Calculated properties

Calculations on CeO(SeO₄) in C2/c with r2SCAN meta-GGA yield an electron effective mass at 14° from the a axis of 24 m_0 and a m_e* along b of 35 m_0.
With HSE06 hybrid DFT, we obtain for a neutral In-on-Sc antisite (site 1 of 4) in Sc7InN8 in Pmmm (32-atom cell) a calculated widest gap in the density of states around E_F of 1.546 eV and a calculated HOMO-LUMO energy gap ΔE_HL of 1.546 eV.
Calculations on ordered PtGe₀.₅Sn₀.₅ in Fdd2 with r2SCAN meta-GGA yield a bulk modulus K of 151 GPa.
Calculations on Ba₂Sr₅Ca₅ in C2/m with r2SCAN meta-GGA yield an E_f of 0.03 eV/atom.
Calculations on Co₆AlGe in P4/mmm with r2SCAN meta-GGA yield a density of 8.34 g/cm3, a cohesive energy E_c of 4.59 eV/atom and an electronic density of states at the Fermi level N(E_F) of 0.38 per eV per atom.
Calculations on AlVSbO6 in P42nm with r2SCAN+U yield a magnitude of e²qQ/h at the V site of 11.3 MHz, a highest-frequency V NQR line of 2.42 MHz, a zz component of the Sb electric-field-gradient tensor in its principal axis system of 4.39 ×10²¹ V/m², a η_Q(Sb) of 0.39, a magnitude of e²qQ/h at the Sb site of 57.7 MHz and a highest-frequency Sb NQR line of 16.8 MHz.
With PET-OMat-S (machine-learned potential), we obtain for YPd2Al3 in P6/mmm a stiffness matrix element C44 of 61.10 GPa, an isotropic Poisson ratio (VRH) of 0.278, a longitudinal sound velocity v_l (polycrystalline) of 5.653 km/s, a shear sound speed (polycrystalline) of 3.133 km/s and a Debye temperature from elastic wave velocities of 398.5 K.
With r2SCAN+rVV10, we obtain for MgGeAs₂(110) (I-42d) covered by MgSiAs₂(110) (I-42d) an ideal work of adhesion of 1.64 J m-2, a d_min across the interface of 2.36 Å and an interface dipole barrier of -0.01 eV.
Calculations on Ba5SrTe6 in C2/m with r2SCAN+rVV10 yield an rms displacement of Ba along the a axis at 298 K of 0.115 Å, a r.m.s. amplitude of vibration of barium parallel to the b axis at 298 K of 0.114 Å, an rms displacement of Ba along c at 298 K of 0.114 Å, an rms displacement of Sr along the a axis at 298 K of 0.119 Å, a r.m.s. amplitude of vibration of strontium parallel to the b axis at 298 K of 0.118 Å and an rms displacement of Sr along c at 298 K of 0.119 Å.
With r2SCAN+rVV10, we obtain for Bi₂OS₂(001) (P4/nmm) covered by Cu(100) (Fm-3m) a minimum atom–atom distance between film and substrate of 2.46 Å and a potential step due to the interface dipole of 0.375 eV.
Calculations on Ni3Ge on CdSe(0001) with r2SCAN meta-GGA yield an interface energy E_int of 0.70 J m-2.
Calculations on witherite (BaCO₃) in Pnma with HSEsol yield an E_f of -2.43 eV/atom. Experiment gives BaCO3 (Pnma) a formation enthalpy of -1219 kJ/mol (witherite, 298 K).
Calculations on double perovskite Ca₂CoTaO₆ with HSE06 hybrid DFT yield a calculated electronic band gap of 3.79 eV.
With r2SCAN+rVV10, we obtain for Cu₂PuS₃ in P2₁/m a calculated fundamental gap including spin–orbit effects of 0.00 eV.
With GFN1-xTB (tight binding), we obtain for GeBi₄Te₇ in P-3m1 a lowest zone-center optical phonon frequency (negative if imaginary) of -155.1 cm⁻¹.
Calculations on Na₉In₆VS₁₆ in P2 with HSE06 hybrid DFT yield an average volume per atom of 25.8 A^3/atom.
With PET-OMAD-S (machine-learned potential), we obtain for L12 Pd3Sn in Pm-3m an average volume per atom of 15.7 A^3/atom. In experiments on Pd3Sn (Pm-3m), the volume is 15.61 Å³/atom (diffraction).
With r2SCAN meta-GGA, we obtain for a chemically disordered alloy of ScₓCr₁₋ₓN (x = 0.25) in Fm-3m an average volume per atom of 9.5 A^3/atom.
With r2SCAN+rVV10, we obtain for CsBiGeCl₆ in P312 a CBM effective mass of 1.00 m_0.
Calculations on Ta₃W₂Mo in P4/mmm with WC yield a density of states within about 0.2 eV of the Fermi energy of 0.720 states/eV per atom.
With DFT (PBEsol), we obtain for LaGeAl in P-6m2 an E_f of -0.73 eV/atom.
Calculations on LiMg₂Tl in Fm-3m with r2SCAN meta-GGA yield a free-carrier plasma energy without interband screening of 4.07 eV, a lowest plasmon energy of 10.85 eV, a total solar absorptance of an opaque surface of 34 %, a luminous transmittance T_lum for a 10 nm thin film of 6 % and an interband ε_2 averaged over 800–2500 nm of 25.
Calculations on 1T-SnSeS with r2SCAN+rVV10 and r2SCAN yield a centre of the most intense infrared absorption band of 193 cm⁻¹, an integrated intensity of the strongest infrared absorption band of 707 km/mol, a total infrared intensity of 1006 km/mol and a highest longitudinal-optic (LO) polar mode frequency of 329 cm⁻¹.
With r2SCAN with HSE06 band edges, we obtain for a Zr_{Er} center in TbErAg₂Se₄ in Cmm2 (remark: further charges may be stable) an emission linewidth at 300 K for hole capture by the 0 charge state of 0.26 eV.
Calculations on Pd₆AuSb₂ in C2/m with r2SCAN meta-GGA yield a lattice parameter along the a axis of 8.789 Å, a unit-cell parameter b of 4.079 Å, a c lattice constant of 8.537 Å, a density of 11.97 g/cm3, a mean nearest-neighbour distance of 2.728 Å and a cell angle beta (conventional cell) of 102.1 degrees.
Calculations on 4H-Ge with r2SCAN+SOC (remark: The undoped crystal's own electrons and holes change the coefficient by 10 μV/K or more up to 10¹⁸ per cm³ at 300 K, up to 10¹⁹ at 600 K and up to 10²⁰ at 900 K, and the second set's often at heavier doping and lower temperature too. Those values, of which some even have their sign reversed, hang on the gap, and on giving electrons and holes the same relaxation time. r2SCAN usually makes a gap too narrow) yield an intrinsic Seebeck coefficient at 300 K of -190 uV/K, an intrinsic Seebeck coefficient at 600 K of -180 uV/K and an intrinsic Seebeck coefficient at 900 K of -181 uV/K.
Calculations on Co₅Al in P-62m with SOGGA11 yield an average volume per atom of 11.7 A^3/atom.
With PBEsol+SOC, we obtain for the (100) surface of UPS in P4/nmm (3.7 Å film) an E_vac − E_F of 4.36 eV.
With r2SCAN meta-GGA, we obtain for La3Ni3Sn in Cmcm an average volume per atom of 22.5 A^3/atom.
With r2SCAN+rVV10, we obtain for Na₂RuBr₆ in P2₁/c a net spin moment of 0.00 Bohr magnetons per atom.
With r2SCAN with HSE06 band edges, we obtain for a Mn_{Sn} center in Ag₂ZnSnS₄ in I-4 (in the growth that favours it most) (remark: further charges may be stable) an energy of formation for net charge -1 with the electron chemical potential at the VBM of 1.71 eV and an energy of formation for net charge -2 with the electron chemical potential at the VBM of 3.13 eV.
Calculations on Zr₅RhSb₃ in P6₃/mcm with r2SCAN meta-GGA yield an average volume of zirconium atoms by Bader partitioning of 16.0 Å^3, an average volume of rhodium atoms by Bader partitioning of 21.7 Å^3 and an average volume of antimony atoms by Bader partitioning of 29.6 Å^3.